The electron affinity of the Ir atom is 1.56 eV.

What is the electron affinity of Pt? It is 2.13 eV.

The measured electron affinity of Au is 2.31 eV.

The electron affinity of Hg is not positive, as its atom forms no stable anion.

The electron affinity of the Tl atom is 0.32 eV.

The electron affinity of the Pb atom is 0.36 eV.

Bi has an electron affinity of 0.94 eV.

The measured electron affinity of At is 2.42 eV.

Rn has no positive electron affinity: its atomic anion is unbound.

Tables give the electron affinity of Th as 0.61 eV.